* TiSn(PO4)2 in P21/m: r²SCAN+rVV10 G 26.5 GPa, Young's modulus of elasticity 68.8 GPa, Poisson coefficient 0.30, crystal density 3.77 g/cc, bulk modulus B 47.7 GPa, universal anisotropy factor AU 3.3
* SmCdTl in P63/mmc: r2SCAN G 36.8 GPa, Young's modulus of elasticity 92.2 GPa, Poisson coefficient 0.25, crystal density 9.94 g/cc, bulk modulus B 59.8 GPa, universal anisotropy factor AU 0.32
* monoclinic CaLaW₂O₇ in No. 15: r²SCAN+U G 87 GPa, Young's modulus of elasticity 224 GPa
* tetragonal SrWO₄ in No. 125: r2SCAN G 36.5 GPa, Young's modulus of elasticity 93.6 GPa, Poisson coefficient 0.28, crystal density 6.38 g/cc, bulk modulus B 68.6 GPa, universal anisotropy factor AU 0.86; vs lab value: SrWO4 (scheelite, I41/a): density = 6.354 g/cm³, bulk modulus = 63 GPa (powder, ADXRD in diamond-anvil cell)
* monoclinic Ca₄YO(BO₃)₃ in No. 8: r2SCAN G 45.1 GPa, Young's modulus of elasticity 119 GPa, Poisson coefficient 0.32, crystal density 3.29 g/cc, bulk modulus B 109 GPa, universal anisotropy factor AU 0.38; vs lab value: density = 3.31 g/cm³ (single crystal)
* cubic Pd₇Te in No. 225: r2SCAN G 26 GPa, Young's modulus of elasticity 73 GPa
* orthorhombic Cr₂O₃F in No. 31: r2SCAN G 97 GPa, Young's modulus of elasticity 253 GPa
* cubic HfRhCu₄ in No. 216: r2SCAN G 68.3 GPa, Young's modulus of elasticity 183 GPa, Poisson coefficient 0.34, crystal density 11.3 g/cc, bulk modulus B 186 GPa, universal anisotropy factor AU 0.07
* tetragonal Fe₆RhIr in No. 123: r2SCAN G 91.3 GPa, Young's modulus of elasticity 240 GPa, Poisson coefficient 0.31, crystal density 10.3 g/cc, bulk modulus B 212 GPa, universal anisotropy factor AU 0.28
* trigonal AgAuF₆ in No. 149: r2SCAN G 12.3 GPa, Young's modulus of elasticity 33.3 GPa, Poisson coefficient 0.35, crystal density 5.92 g/cc, bulk modulus B 34.7 GPa, universal anisotropy factor AU 3.6
* La5SnGe2 in I4/mcm: r2SCAN G 26.9 GPa, Young's modulus of elasticity 67.7 GPa, Poisson coefficient 0.26, crystal density 6.30 g/cc, bulk modulus B 46.2 GPa, universal anisotropy factor AU 0.13
* Ca5Ga6O14 in Cmc21: r2SCAN G 41.2 GPa, Young's modulus of elasticity 109 GPa, Poisson coefficient 0.33, crystal density 4.13 g/cc, bulk modulus B 106 GPa, universal anisotropy factor AU 0.64
* rhombohedral Ta₃AsP₆O₂₄ in No. 146: r2SCAN G 35.7 GPa, Young's modulus of elasticity 87.9 GPa, Poisson coefficient 0.23, crystal density 4.08 g/cc, bulk modulus B 54.3 GPa, universal anisotropy factor AU 0.79
* tetragonal ErZnAsO in No. 129: r2SCAN G 40.2 GPa, Young's modulus of elasticity 104 GPa, Poisson coefficient 0.30, crystal density 8.01 g/cc, bulk modulus B 85.2 GPa, universal anisotropy factor AU 1.6
* monoclinic NaTa₇Nb₂C₉ in No. 10: r2SCAN G 185 GPa, Young's modulus of elasticity 449 GPa
* orthorhombic RbNb₅O₁₃ in No. 57: r2SCAN G 45 GPa, Young's modulus of elasticity 119 GPa
* tetragonal SrCu₂(BO₃)₂ in No. 121: r²SCAN+U G 34 GPa, Young's modulus of elasticity 90 GPa
* monoclinic La₄AuSe₂S in No. 10: r²SCAN+rVV10 G 30.1 GPa, Young's modulus of elasticity 79.3 GPa, Poisson coefficient 0.32, crystal density 7.00 g/cc, bulk modulus B 72.1 GPa, universal anisotropy factor AU 1.3
* cubic Ru₂NbIn in No. 225: r2SCAN G 111 GPa, Young's modulus of elasticity 288 GPa, Poisson coefficient 0.29, crystal density 10.7 g/cc, bulk modulus B 230 GPa, universal anisotropy factor AU 0.01
* BaPd2P2 in P4/mmm: r2SCAN G 33.0 GPa, Young's modulus of elasticity 85.0 GPa, Poisson coefficient 0.29, crystal density 6.53 g/cc, bulk modulus B 65.0 GPa, universal anisotropy factor AU 0.79
* SrSc4S6 in Cmcm: r2SCAN G 47.4 GPa, Young's modulus of elasticity 119 GPa, Poisson coefficient 0.25, crystal density 3.43 g/cc, bulk modulus B 79.1 GPa, universal anisotropy factor AU 0.29
* monoclinic RbKGeSeS₂ in No. 12: r²SCAN+rVV10 G 8.9 GPa, Young's modulus of elasticity 23.2 GPa, Poisson coefficient 0.30, crystal density 3.18 g/cc, bulk modulus B 19.6 GPa, universal anisotropy factor AU 3.9
* Sc2AgAu in P4/mmm: r2SCAN G 39.1 GPa, Young's modulus of elasticity 104 GPa, Poisson coefficient 0.33, crystal density 8.37 g/cc, bulk modulus B 103 GPa, universal anisotropy factor AU 0.74
* orthorhombic Y₂Ge₃ in No. 71: r2SCAN G 51 GPa, Young's modulus of elasticity 126 GPa